Computed values

rhombohedral FeF<sub>4</sub> (R-3c) | r²SCAN+U | ΔE<sub>f</sub> -2.08 eV atom⁻¹
orthorhombic TlCa<sub>2</sub>I<sub>5</sub> (Cmcm) | HSE06 hybrid DFT | volume 42.5 Å³/atom
(Ga<sub>2</sub>O<sub>3</sub>)<sub>0.575</sub>(SiO<sub>2</sub>)<sub>0.425</sub> glass | r²SCAN with HSE06's shift (remark: a learned potential made the glass) | index of refraction at 633 nm 1.741
orthorhombic CoCuAl (Imma) | MACE-MPA-0 (machine-learned potential) | G<sub>VRH</sub> 56.82 GPa | VRH Young's modulus 151.7 GPa | Poisson's ratio (Hill) 0.335 | longitudinal acoustic velocity (polycrystalline average) 5.897 km s⁻¹ | polycrystalline shear wave velocity 2.939 km s⁻¹ | Debye characteristic temperature from elastic data 422.2 K
orthorhombic Mg<sub>2</sub>VN<sub>3</sub> (Cmc2<sub>1</sub>) | a thermal average over PBEsol's bands (fitted to HSE06's) | hole conductivity effective mass (HSE06 bands) 1.718 mₑ
YF3 (Pm-3m) | r2SCAN meta-GGA | electron band mass 0.67 mₑ
BaAu2BAs (I4mm) | HSEsol | density of electronic states g(E) within roughly 0.2 eV on either side of the Fermi level 0.264 states/eV per atom
orthorhombic Y<sub>2</sub>Cu<sub>3</sub>Au (Fmmm) | r2SCAN meta-GGA | plasma energy ħω_p 4.78 eV | root-mean-square Fermi velocity 5.72 ×10⁵ m/s | interconnect figure of merit ρλ 13.4 ×10⁻¹⁶ Ω m² | smallest principal plasma frequency 3.91 eV | maximum plasma frequency 5.32 eV | best-axis ρλ 11.6 ×10⁻¹⁶ Ω m²
monoclinic ScGa<sub>2</sub>MoO<sub>6</sub> (C2/c) | r²SCAN+U | Pugh's ratio B/G 2.57 | longitudinal wave speed c<sub>L</sub> 7.01 km s⁻¹ | shear sound velocity 3.55 km s⁻¹ | mean sound speed 3.98 km s⁻¹ | Debye temperature 519 K | minimum lattice thermal conductivity 1.5 W/mK
UTe4Cl6 (C2/m) | r²SCAN+rVV10 | on-site magnetic moment m_U 1.73 μ_B
rhombohedral Hf<sub>2</sub>InN (R-3m) | r2SCAN meta-GGA | hafnium electric field gradient (V<sub>zz</sub>) 7.28 ×10²¹ V/m² | η<sub>Q</sub>(Hf) 0.00 | magnitude of the Hf quadrupole coupling constant 593 MHz | highest zero-field quadrupole resonance frequency of the Hf nuclei 127 MHz | indium electric field gradient (V<sub>zz</sub>) -24.2 ×10²¹ V/m² | η<sub>Q</sub>(In) 0.00
NiAuZn3 (P21/m) | r2SCAN meta-GGA | volume 13.8 Å³/atom
cubic V<sub>6</sub>PdGe (Pm-3) | r2SCAN meta-GGA | lightness in the CIE L*a*b* color space 83 | CIELAB a* 0.00 | CIE b* 3 | CIELAB chroma 3
K2TiNbO6 (Fm-3m) | GGA-PBEsol | volume 12.3 Å³/atom
C54-TiSi<sub>2</sub>, biaxially strained by -1.6% in the (100) plane | r2SCAN meta-GGA | volume 13.6 Å³/atom [lab value: unstrained TiSi2 (Fddd): volume 14.14 Å³/atom (diffraction)]
monoclinic PdSO<sub>4</sub> (Cc) | r²SCAN+rVV10 | hole effective mass along a 8.7 mₑ | effective hole mass parallel to b 8.8 mₑ